DFT results

compound  symmetry  functional  result  expt.
VSbO4  I4_1md, No. 109  r²SCAN  onset of opposite-spin states below the top of the valence band 2.30 eV; width of the fully spin-polarized energy window above the CBM 0.26 eV  -
BaGe6  Cmcm  r²SCAN  cell volume per atom 23.1 Å^3/atom  volume 22.73 Å³/atom (293 K, diffraction)